| Compound | Space group | Method | Result | experiment |
|---|---|---|---|---|
| monoclinic Cr2NiIr2 | C2/m, no. 12 | r²SCAN | energy above hull 107 meV/atom; cohesive energy 5.27 eV/atom; states at Fermi level 0.74 per eV per atom; unenhanced Sommerfeld coefficient 8.70 mJ/(mol K²); density 14.02 g/cm³; formation energy with spin-orbit coupling -0.097 eV/atom | - |
| monoclinic Cu2AuF8 | C2/m, no. 12 | r2SCAN+U+rVV10 | energy above hull 159 meV/atom; states at Fermi level 0.17 per eV per atom; unenhanced Sommerfeld coefficient 4.4 mJ/(mol K²); density 5.57 g/cm³; formation energy with spin-orbit coupling -1.370 eV/atom | - |
| monoclinic Ti4NbZn | C2/m, no. 12 | r²SCAN | energy above hull 46 meV/atom; cohesive energy 4.48 eV/atom; states at Fermi level 0.96 per eV per atom; unenhanced Sommerfeld coefficient 13.62 mJ/(mol K²); density 5.82 g/cm³ | - |
| rhombohedral ZrMn3CoCu | R3m, no. 160 | PBEsol+DMFT | electronic heat capacity coefficient γ 41.382 mJ/(mol K²) | - |
| β-TiBr3 | - | r2SCAN+U+rVV10 | isochoric heat capacity (50 K) 42.4 J/(mol K); isochoric heat capacity (100 K) 71.6 J/(mol K); isochoric heat capacity (200 K) 90.4 J/(mol K); isochoric heat capacity (298 K) 95.2 J/(mol K); isochoric heat capacity (600 K) 98.8 J/(mol K); isochoric heat capacity (1000 K) 99.2 J/(mol K) | TiBr3 (R-3): heat capacity 101.7 J/(mol K) (298.15 K, evaluated compilation) |
| TiNi9In2 | P4/mmm | r²SCAN | energy above hull 42 meV/atom; cohesive energy 4.47 eV/atom; states at Fermi level 0.79 per eV per atom; unenhanced Sommerfeld coefficient 22.4 mJ/(mol K²); density 9.14 g/cm³ | - |
| trigonal TiTa3Ge2C2 | P3m1, no. 156 | r²SCAN | energy above hull 10 meV/atom; cohesive energy 7.07 eV/atom; states at Fermi level 0.45 per eV per atom; unenhanced Sommerfeld coefficient 8.40 mJ/(mol K²); density 11.32 g/cm³; formation energy with spin-orbit coupling -0.623 eV/atom | - |
| HfNb2AlC2 | P63/mmc | r²SCAN | energy above hull 0.0 meV/atom; cohesive energy 7.10 eV/atom; states at Fermi level 0.25 per eV per atom; unenhanced Sommerfeld coefficient 3.60 mJ/(mol K²); density 8.28 g/cm³; formation energy with spin-orbit coupling -0.763 eV/atom | - |